{"formula": "CsGd2CuS4", "sg": "No. 63", "xc": "r2SCAN+rVV10", "m*_h,a [m0]": 1.1, "effective hole mass along the crystallographic c axis [m0]": 3.6, "hole effective mass along b [m0]": 7.4}
{"formula": "Sr2Sn", "sg": "No. 62", "lab value": "volume = 37.95 Å³/atom (diffraction)", "xc": "HSE06 hybrid DFT", "volume [Å³/atom]": 38.4}
{"formula": "stannite Cu2ZnSiTe4", "sg": "No. 121", "case": "biaxial ε_∥ = +3%, (110) plane", "lab value": "unstrained Cu2ZnSiTe4 (stannite, I-42m): band gap = 1.47 eV (300 K, direct)", "xc": "GW (G₀W₀@r2SCAN)", "calculated band gap E_g [eV]": 0.57}
{"formula": "Sr12Al14O33", "sg": "No. 1", "xc": "HSE06 hybrid DFT", "calculated band gap E_g [eV]": 4.03}
{"formula": "TlAgMg2S4", "sg": "No. 121", "xc": "HSE06 hybrid DFT", "calculated band gap E_g [eV]": 2.03}
{"formula": "C22H28Br2N4O2PtS2", "sg": "No. 2", "xc": "HSE06 hybrid DFT", "calculated band gap E_g [eV]": 3.24}
{"formula": "VTe", "sg": "No. 129", "xc": "HSE06 hybrid DFT", "calculated band gap E_g [eV]": 0.43}
{"formula": "a-B2O3–SiO2–BaO (46 mol% B2O3, 29.2 mol% SiO2, 24.8 mol% BaO)", "xc": "r2SCAN+rVV10", "remark": "a learned potential made the glass", "mean Born charge of B [e]": 2.23, "mean Born charge of Ba [e]": 2.62, "mean Born charge of O [e]": -1.65, "mean Born charge of Si [e]": 3.24}
{"formula": "MgNiFe4O8", "sg": "No. 160", "xc": "r2SCAN+U and HSE06", "ε_∞": 4.77, "phonon contribution to the static permittivity": 8.84, "index of refraction (n)": 2.18, "birefringence": 0.076, "R (below E_g)": 0.138, "electronic polarizability α_e [Å³ per formula unit]": 19.8}
{"formula": "BaCeO3(010) grown on PbTe(100)", "xc": "r2SCAN+rVV10 with HSE06 band edges", "valence-band edge of the film above that of the substrate [eV]": -2.19, "conduction-band edge of the film above that of the substrate [eV]": 1.33}
{"formula": "FeRhPtZn", "sg": "No. 216", "xc": "r2SCAN meta-GGA", "plasma frequency ω_p [eV]": 4.88, "r.m.s. Fermi speed [×10⁵ m/s]": 3.86, "ρλ [×10⁻¹⁶ Ω m²]": 12.4, "current spin polarization [%]": 69}
{"formula": "InAlSb2", "sg": "I-42d", "case": "Al vacancy", "xc": "r2SCAN+rVV10 with HSE06 band edges", "remark": "further charges may be stable", "ε(+/-) − E_v [eV]": 0.34, "E_c − ε(+/-) [eV]": 1.00, "ε(-/2-) − E_v [eV]": 0.42, "E_c − ε(-/2-) [eV]": 0.91, "ε(2-/3-) − E_v [eV]": 0.73, "E_c − ε(2-/3-) [eV]": 0.60}
{"formula": "SrRh2Ga2B", "sg": "No. 123", "xc": "r2SCAN meta-GGA", "avg. Bader vol. (Sr) [Å^3]": 17.9, "avg. Bader vol. (Rh) [Å^3]": 18.6, "avg. Bader vol. (Ga) [Å^3]": 18.4, "avg. Bader vol. (B) [Å^3]": 9.1}
{"formula": "C19H16ClNO3", "sg": "P21", "xc": "r2SCAN+rVV10", "energy separation ΔE to the next valence band [eV]": 0.00}
{"formula": "RhPdBe2", "sg": "No. 225", "case": "(100) slab", "xc": "GGA-PBEsol", "surface energy γ [J/m2]": 2.62}
{"formula": "Rb2Ge2S5", "sg": "No. 15", "xc": "r2SCAN+rVV10", "barycentre of the filled part of the S 3p band referenced to the valence band edge E_v [eV]": -1.87}